Task: estimate the hybrid DFT (HSE06) result for SrTiIrGa [F-43m, no. 216].
Answer: theoretical band gap 0.97 eV

Task: estimate the DFT (LDA) result for Ti3Ir2AgGaAl2 [Amm2].
Answer: theoretical band gap 0.00 eV

Q: What does DFT-PBEsol give for LiAgS [F-43m] (on the lattice of LiAgSe)?
A: The theoretical band gap is 0.33 eV.

Q: What does vdW-DF3-opt2 give for Sn4SbTe7 [P-3m1, no. 164]?
A: The theoretical band gap is 0.00 eV.

Task: estimate the hybrid DFT (HSE06) result for SbS2 [C2/m].
Answer: theoretical band gap 1.63 eV

Experiment gives InAs0.50Sb0.50 (alloy, zinc blende, F-43m) a band gap of 0.11 eV (film, 5 K, magneto-infrared transmission).
Q: What does hybrid DFT (HSE06) give for In2SbAs [P-4m2]?
A: The theoretical band gap is 0.14 eV.

Q: What does r²SCANh give for B4P3As [P3m1, no. 156] (applied [11-20]–[1-100] shear of +3.6%)?
A: The theoretical band gap is 1.09 eV.

Q: What does DFT (r2SCAN) give for MgNb2Co3Sb3 [Imm2]?
A: The theoretical band gap is 0.91 eV.

Q: What does hybrid DFT (HSE06) give for Mg4HgO5 [C2/m, no. 12]?
A: The theoretical band gap is 2.84 eV.

Q: What does hybrid DFT (HSE06) give for GeSi5 [I-4m2, no. 119] (-2.4% strain applied along the [001] axis)?
A: The theoretical band gap is 0.78 eV.

Task: estimate the RS-DDH result for Mg2Zn6S5Se3 [P3m1] (on the lattice of Cd2Zn6S5Se3).
Answer: theoretical band gap 3.00 eV

Task: estimate the hybrid DFT (HSE06) result for CsLiPbCl6 [P312, no. 149].
Answer: theoretical band gap 2.96 eV

Q: What does DFT (r2SCAN) give for ZnAu2O4 [Fddd, no. 70]?
A: The theoretical band gap is 1.19 eV.

Q: What does an optimally tuned hybrid with spin-orbit coupling give for Rb2Si4O9 [P-1, no. 2]?
A: The theoretical band gap is 8.29 eV.

Task: estimate the HSEsol result for Sb4S3Se2Te [P3m1, no. 156].
Answer: theoretical band gap 0.63 eV

Experiment gives unstrained Ca2SnO4 (Pbam) a band gap of 5.05 eV.
Q: What does MN15-L give for Ca2SnO4 [Pbam] (+3% biaxial strain in the (001) plane)?
A: The theoretical band gap is 3.24 eV.